DFT results

Crystal; Symmetry; Case; Method; Remark; Result; measured
zircon-type BiVO4; -; -; DFT-r2SCAN; -; "density 6.26 g/cm³; energy above competing phases -61 meV/atom; cohesive energy 5.17 eV/atom"; density 6.25 g/cm³ (dreyerite, X-ray)
Ag2AsPSe2; P21/m, #11; 1/1 superlattice; PET-MAD-S 1.6 (machine-learned potential); -; volume 24.3 Å³ per atom; -
UO2; Fm-3m; -; revPBE; -; formation energy -3.10 eV per atom; formation enthalpy -1085 kJ/mol, or -3.748 eV/atom (298 K)
Ti2Pt3Ga; P2/m, #10; -; DFT-r2SCAN; -; resistivity times mean free path along worst axis 58.4 ×10⁻¹⁶ Ω m²; -
Sc2W2C3; C2/m, #12; -; DFT-r2SCAN; -; "colour CIELAB (L*) 74; colour CIELAB (a*) -2; colour CIELAB (b*) 3; colour CIELAB (C*) 4"; -
Sc2CoAs2; P63/mmc; -; DFT-r2SCAN; -; formation energy -1.13 eV per atom; -
cubic double perovskite Sr2AlNbO6; -; -; DFT-r2SCAN; without LO-TO splitting; highest zone-center phonon frequency 849 cm⁻¹; -
Sr5(BO3)3Br; C2221; -; DFT-r2SCAN; -; bulk modulus 77 GPa; -